DFT results

With DFT (r2SCAN), we obtain for Zr3AlO (Cmcm) an average Bader volume per Zr atom of 17.2 Å³, an average Bader volume per Al atom of 23.7 Å³ and an average Bader volume per O atom of 10.8 Å³.
With HSE06+SOC, we obtain for electrons in the conduction band of cesium mercury selenide Cs2HgSe2 (Pbam) a Seebeck coefficient at 300 K and a carrier concentration of 1e+18 cm⁻³ of -408 μV/K, a Seebeck coefficient at 300 K and a carrier concentration of 1e+19 cm⁻³ of -218 μV/K, a Seebeck coefficient at 300 K and a carrier concentration of 1e+20 cm⁻³ of -75 μV/K and a Seebeck coefficient at 300 K and a carrier concentration of 1e+21 cm⁻³ of -44 μV/K.
Calculations on angelellite (Fe4O11As2) (at 600 K) with r2SCAN+U yield a Λ_median of heat-carrying phonons of 20 nm, a v_median of heat-carrying phonons of 3.5 km s⁻¹ and a median lifetime of the phonons responsible for heat conduction of 5.1 ps.
As measured, Mg (P63/mmc) has a volume of 23.79 Å³/atom (diffraction). Calculations on hcp Mg with r2SCAN+rVV10 yield a V/N of 22.5 Å3/atom.